First-principles data

Zn4Sb2Te3 [#17] was studied in r²SCAN+rVV10, where its net spin moment equals 0.0 μB/atom.

Within DFT-r2SCAN, ScHfN2 [R-3m] is found to have a net spin moment of 0.0 μB/atom.

Within HSEsol, potassium aluminum hexahydride [#14] is found to have a net spin moment of 0.0 μB/atom.

Within vdW-DF-cx, CeCu2Si2 [#139] is found to have a net spin moment of 0.0 μB/atom.

SrNiMnGe2 [#119] (in the SrPdMnGe2 lattice) was studied in DFT-PBEsol, where its net spin moment equals 0.6 μB/atom.

Within DFT-r2SCAN, Ti3VN4 [Pm-3m] is found to have a net spin moment of 0.0 μB/atom.

Within r²SCAN+rVV10, Sr2AgSi [R3m] is found to have a net spin moment of 0.2 μB/atom.

Within r²SCAN+rVV10, SrNb4Se8 [C2/m] is found to have a net spin moment of 0.0 μB/atom.

Within r²SCANh, Ag2PbBi2Te2 [#166] is found to have a net spin moment of 0.0 μB/atom.

YMn3Ga9 [#12] ([001] axis strained by +3%, remaining dimensions unchanged) was studied in DFT-PBEsol, where its net spin moment equals 0.4 μB/atom.

Within DFT-r2SCAN, vaterite-type gadolinium orthoborate [#15] (remark: the magnetic order is undecided) is found to have a net spin moment of 0.0 μB/atom. In the lab, it shows a saturation moment per atom of 1.32 μB (powder, 2 K, magnetisation saturated in 9 T).

Within r²SCAN+U+rVV10, RbNiCoCl6 [#149] is found to have a net spin moment of 0.2 μB/atom.

Within r²SCAN+rVV10, RuPd3P5 [Cmc21] is found to have a net spin moment of 0.0 μB/atom.

Within DFT-r2SCAN, Ba6MgZn2 [#71] is found to have a net spin moment of 0.1 μB/atom.

Within r²SCAN+U, Ca2MnScO6 [P21/c] is found to have a net spin moment of 0.2 μB/atom.

Ba10O(PO4)6 [#174] was studied in DFT-r2SCAN, where its net spin moment equals 0.0 μB/atom.